orthorhombic V2O5 (Pmmn): calculated and measured properties

Direct gap
- experiment: 2.3 eV (smallest direct gap, powder, diffuse reflectance)
- calculated, HSE06, on the r²SCAN+rVV10 structure: 3.63 eV
- calculated, PBEsol: 2.04 eV
- calculated, MVS: 2.65 eV
- calculated, vdW-DF-cx: 2.05 eV
- calculated, r²SCAN0, on the r²SCAN+rVV10 structure: 4.65 eV
- calculated, GW (G₀W₀@r²SCAN): 3.69 eV
- calculated, PBE: 2.07 eV
- calculated, r2SCAN: 2.46 eV
- calculated, DD-RSH-CAM: 4.61 eV
- calculated, PBE+U: 2.62 eV
- calculated, PBE0: 4.41 eV
- calculated, LDA: 2.00 eV
- calculated, TASK: 2.78 eV
- calculated, HSE06: 3.63 eV

Volume
- experiment: 12.91 Å³/atom (diffraction)
- experiment: 12.65 Å³/atom (diffraction)
- experiment: 12.80 Å³/atom (292 K, diffraction)
- calculated, BEEF-vdW: 14.4 Å³/atom
- calculated, PET-OMat-S+D3(BJ) (machine-learned potential): 12.96 Å³/atom
- calculated, PBE+D3: 12.94 Å³/atom
- calculated, PBE: 13.31 Å³/atom
- calculated, vdW-DF3-opt2: 12.6 Å³/atom
- calculated, HSE06+D3(BJ): 12.47 Å³/atom
- calculated, vdW-DF-C09: 12.12 Å³/atom
- calculated, HSE06: 13.82 Å³/atom
- calculated, PBEsol: 12.65 Å³/atom
- calculated, PBE+U: 14.46 Å³/atom
- calculated, CHGNet 0.3.0 (machine-learned potential): 13.14 Å³/atom
- calculated, r2SCAN: 12.74 Å³/atom
- calculated, r²SCAN+D3(BJ)-ATM: 12.5 Å³/atom
- calculated, PBE0: 13.78 Å³/atom

Electronic dielectric constant
- experiment: 4
- calculated, r²SCAN+U: 4.93
- calculated, PBE+U+D3(BJ)-ATM: 5.027
- calculated, r²SCAN+rVV10 shifted to the HSE06 gap: 5.13
- calculated, r²SCAN+D3(BJ): 5.168
- calculated, r²SCAN and r²SCAN+rVV10: 5.26
- calculated, r²SCAN+rVV10 and r²SCAN: 5.26
- calculated, HSE06: 4.71
- calculated, r²SCAN+D3(BJ)-ATM: 5.135
- calculated, HSE06, on the structure from r²SCAN+U: 4.51
- calculated, r2SCAN: 5.01
- calculated, r²SCAN+U with independent particles and r²SCAN+U's gap: 5.67
- calculated, PBE+D3(BJ): 5.592
- calculated, PBEsol: 5.457

Heat capacity at 300 K
- experiment: 127.7 J/(mol K) (heat capacity, 298.15 K, evaluated compilation)
- calculated, r²SCAN+rVV10: 125.3 J/(K mol V2O5)

Highest zone-center phonon (calculated without LO-TO splitting)
- experiment: 996 cm⁻¹ (layered V2O5 (PDF 41-1426), powder, operando Raman spectroscopy)
- experiment: 992 cm⁻¹ (Raman spectroscopy)
- calculated, r²SCAN+D3(BJ)-ATM: 1048 cm⁻¹
- calculated, PBE+U+D3(BJ)-ATM: 1030 cm⁻¹
- calculated, r²SCAN+rVV10: 1036 cm⁻¹
- calculated, r²SCAN+D3(BJ): 1047 cm⁻¹
- calculated, r2SCAN: 1055 cm⁻¹
- calculated, PBEsol: 1032 cm⁻¹
- calculated, HSE06+D3(BJ): 1114 cm⁻¹
- calculated, optPBE-vdW: 1024 cm⁻¹
- calculated, rVV10: 990.6 cm⁻¹
- calculated, PET-MAD-S 1.6+D3(BJ) (machine-learned potential): 999.8 cm⁻¹
- calculated, r²SCAN+U: 1054 cm⁻¹
- calculated, PBE+D3(BJ): 1036 cm⁻¹

Band gap
- experiment: 2.3 eV (optical gap, orthorhombic layered (Pmmn), single crystal, 300 K, transmission EELS)
- calculated, HSE06: 3.28 eV
- calculated, PBEsol: 1.77 eV
- calculated, PBE: 1.80 eV
- calculated, r²SCAN+U: 2.31 eV
- calculated, DSH: 4.82 eV
- calculated, LDA: 1.73 eV
- calculated, r²SCAN0: 4.67 eV
- calculated, B3LYP, on the r²SCAN+rVV10 structure: 3.53 eV
- calculated, an optimally tuned hybrid, on the r²SCAN+rVV10 structure: 3.45 eV
- calculated, GW (G₀W₀@r²SCAN): 3.38 eV
- calculated, optPBE-vdW: 1.77 eV
- calculated, PBE0: 4.11 eV
- calculated, r2SCAN: 2.20 eV
- calculated, PBE0, on the r²SCAN+rVV10 structure: 4.02 eV

Lattice thermal conductivity at 300 K
- experiment: 4.4 W/(m K) (thermal conductivity, 298 K)
- calculated, Boltzmann equation in r²SCAN+rVV10: 6.88 W/(m K)
- calculated, Boltzmann equation in r²SCAN+U+rVV10: 7.04 W/(m K)
- calculated, PBEsol: 5.258 W/(m K)
- calculated, PET-MAD-S 1.6 (machine-learned potential): 5.022 W/(m K)
- calculated, Slack's formula on r²SCAN+U's elastic constants: 3.3 W/(m K)
- calculated, Boltzmann equation in the hybrid HSE06+D3: 6.5 W/(m K)
- calculated, r²SCAN+rVV10: 6.9 W/(m K)
- calculated, r2SCAN: 6.322 W/(m K)
- calculated, Boltzmann equation in the hybrid HSE06+D3, by the Boltzmann equation in HSE06: 6.53 W/(m K)
- calculated, Boltzmann equation in PET-MAD, on a structure that the potential relaxed and DFT didn't, by the Boltzmann equation in a learned potential: 5.52 W/(m K)

Formation energy
- experiment: -1551 kJ/mol, or -2.296 eV/atom (formation enthalpy, powder, 298 K, standard enthalpy quoted from the CRC Handbook)
- experiment: -373 kcal/mol, or -2.31 eV/atom (formation enthalpy, 298 K)
- experiment: -373 kcal/mol, or -2.311 eV/atom (formation enthalpy, 298 K)
- calculated, SCAN: -2.503 eV/atom
- calculated, PBE: -2.294 eV/atom
- calculated, r²SCAN+D3(BJ)-ATM: -2.464 eV/atom
- calculated, r²SCAN+rVV10: -2.493 eV/atom
- calculated, HSE06: -2.351 eV/atom
- calculated, r²SCAN+D3: -2.45 eV/atom
- calculated, r2SCAN: -2.466 eV/atom
- calculated, LDA: -2.553 eV/atom
- calculated, PBEsol: -2.328 eV/atom
- calculated, optB86b-vdW: -2.413 eV/atom
- calculated, HSE06+D3(BJ): -2.26 eV/atom
- calculated, rev-vdW-DF2: -2.44 eV/atom
- calculated, MS2: -2.331 eV/atom
- calculated, PBE+U: -2.339 eV/atom

Static dielectric constant
- experiment: 13.84
- experiment: 14
- experiment: 13.8
- calculated, r²SCAN+D3(BJ): 17.48
- calculated, r²SCAN and r²SCAN+rVV10: 18.1
- calculated, PBE+U+D3(BJ)-ATM: 15.25
- calculated, PBEsol: 17.29
- calculated, r²SCAN+D3(BJ)-ATM: 17.29
- calculated, r2SCAN: 16.6
- calculated, r²SCAN+rVV10: 18.1
- calculated, PBE+D3(BJ): 18.43
- calculated, r²SCAN+U: 16

Thermal expansion at 300 K
- experiment: 17.2 10⁻⁶/K (303 to 902 K, X-ray powder diffraction)
- calculated, r²SCAN+rVV10: 12.6 10⁻⁶/K